{"formula": "orthorhombic AuCuTe2Tl2", "sg": "Pmn2_1", "xc": "r2SCAN+rVV10", "energy of formation [eV per atom]": -0.18}
{"formula": "1T-PtSe2", "sg": "P-3m1", "xc": "r2SCAN+D4", "energy of formation [eV per atom]": -0.45}
{"formula": "orthorhombic O5SbTa", "sg": "Pmc2_1", "xc": "PET-MAD-S 1.6 (machine-learned potential)", "lowest optical phonon at the zone centre (negative if imaginary) [cm⁻¹]": 36.10}
{"formula": "Cu2O", "sg": "Pn-3m", "case": "-0.5% biaxial strain in the (001) plane", "xc": "PBE+D3", "mean electron mass [electron masses]": 0.95, "expt.": "unstrained Cu2O (Pn-3m): electron mass 0.98 m_e"}
{"formula": "delta-Al3Ni2", "sg": "P-3m1", "case": "under uniaxial strain of +3% in the [0001] direction", "xc": "PBEsol", "resistivity times mean free path, ρλ (along c) [10⁻¹⁶ Ω m²]": 19.78, "uniaxial stress, positive in tension [GPa]": 7.697}
{"formula": "monoclinic ordered KTa0.5Nb0.5O3", "sg": "Pm", "xc": "revTPSS", "calculated smallest direct gap [eV]": 2.338}
{"formula": "WCo2Al", "sg": "P4/mmm", "xc": "r²SCAN", "lowest optical phonon at the zone centre (negative if imaginary) [cm⁻¹]": 154.9}
{"formula": "trigonal LaO3Y", "sg": "P3m1", "case": "(0001) biaxial strain, ε = -3.6%", "xc": "GW (G0W0@PBE)", "calculated smallest direct gap [eV]": 6.091}
{"formula": "TaWMo", "sg": "P3m1", "xc": "r²SCAN", "calculated band gap [eV]": 0.00}
{"formula": "WC-type TeZr", "xc": "PET-OMAD-S (machine-learned potential)", "elastic constant C44 [GPa]": 103.3, "Poisson's ratio (Hill average)": 0.235, "longitudinal speed of sound in a polycrystal [km/s]": 4.886, "transverse speed of sound in a polycrystal [km/s]": 2.877, "elastic Debye temperature [K]": 331.9}
{"formula": "rhombohedral ordered Ge2.5Si0.5N4", "sg": "R-3m", "case": "under uniaxial strain of -1.2% in the [1-100] direction", "xc": "PBEsol", "mean electron mass [electron masses]": 0.38}
{"formula": "monoclinic C4CuN3", "sg": "C2/c", "xc": "r2SCAN+rVV10", "net moment [μB per atom]": 0.00}
{"formula": "NbVS6", "sg": "P-1", "xc": "r2SCAN+rVV10, averaged at 300 K", "mean hole mass [mₑ]": 2.54}
{"formula": "rhombohedral BiCl3", "sg": "R32", "xc": "r2SCAN+D4", "energy of formation [eV per atom]": -1.19, "expt.": "BiCl3 (phase not stated): formation enthalpy -379.1 kJ/mol, or -0.9823 eV/atom (298 K)"}
{"formula": "tetragonal F3FeRb", "sg": "I4/mcm", "xc": "a study of an altermagnet's splitting in HSE06 (with r2SCAN's k-mesh correction)", "remark": "from a coarse k-mesh", "mean altermagnetic splitting in HSE06 [eV]": 0.012}
{"formula": "hexagonal BaPt5", "sg": "P6/mmm", "xc": "r²SCAN", "energy of formation [eV per atom]": -0.57}
{"formula": "zinc blende BN", "xc": "PBE+rVV10L", "volume [Å³ per atom]": 5.9, "expt.": "volume 5.91 Å³/atom (diffraction)"}
{"formula": "AuCu3-type YTl3", "sg": "Pm-3m", "xc": "PBEsol, at 300 K with vibrations", "volume at 300 K with vibrations by PBEsol [Å³ per atom]": 26.03, "expt.": "volume 25.71 Å³/atom (diffraction)"}
{"formula": "LaAl3Ge", "sg": "P4/mmm", "xc": "PBE", "net moment [μB per atom]": 0.00}
{"formula": "Y2IrBr2", "sg": "P63/mmc", "xc": "vdW-DF3-opt2", "density [g/cm³]": 6.51, "energy above competing phases [meV/atom]": 104, "states at Fermi level [per eV per atom]": 0.75}
{"formula": "CdI2-type CoO2", "case": "2D slab, 2L", "xc": "PBE+D3(BJ)", "cleavage energy [J/m²]": 0.34}
{"formula": "rhombohedral DyNa2ScSe4", "sg": "R-3m", "xc": "PBEsol", "PBEsol gap of the bands other than f, at the valence in the Hubbard-I limit [eV]": 1.4}
{"formula": "orthorhombic Cl4MgTl2", "sg": "Pbam", "xc": "r²SCAN", "density [g/cm³]": 4.96, "energy above competing phases [meV/atom]": 3, "cohesive energy [eV/atom]": 3.19}
{"formula": "orthorhombic ordered W0.5Mo0.5O3", "sg": "Pmc2_1", "case": "2D slab, 2L", "xc": "rVV10", "cleavage energy [J/m²]": 0.47}
{"formula": "MgMn2Ni4Al", "sg": "P4/mmm", "xc": "r²SCAN", "energy of formation [eV per atom]": -0.33}
{"formula": "rhombohedral ordered SbI1.5Cl1.5", "sg": "R3", "xc": "HSE06", "calculated least direct gap [eV]": 3.35}
{"formula": "hexagonal As4BaPd3", "sg": "P6/mmm", "xc": "r²SCAN", "volume [Å³ per atom]": 25.2}
{"formula": "tetragonal HgSiTe4Tl2", "sg": "P4/nbm", "xc": "r2SCAN+rVV10", "volume [Å³ per atom]": 31.5}
{"formula": "CdCl2", "sg": "R-3m", "xc": "PBE+D3(BJ)", "lowest optical phonon at the zone centre (negative if imaginary) [cm⁻¹]": 125.1, "mean lattice thermal conductivity at 300 K [W/(m K)]": 2.237, "lattice thermal conductivity across the c axis at 300 K [W/(m K)]": 2.972, "mean lattice thermal conductivity at 300 K with a single isotope of each element [W/(m K)]": 2.251}
{"formula": "monoclinic Bi3Mg6Sb", "sg": "Cm", "xc": "PET-OMAD-S (machine-learned potential)", "bulk modulus [GPa]": 38}
{"formula": "rhombohedral ordered Mg0.5Zn0.5O", "sg": "R3m", "case": "(0001) biaxial strain, ε = +1.5%", "xc": "PBE+D3", "calculated smallest direct gap [eV]": 1.624, "expt.": "Mg0.5Zn0.5O (alloy, P63mc): band gap 4.5 eV (film)"}
{"formula": "orthorhombic FeK3O4", "sg": "Fmm2", "xc": "r2SCAN+U", "volume [Å³ per atom]": 17.1, "expt.": "FeK3O4 (Pnma): volume 17.15 Å³/atom (diffraction)"}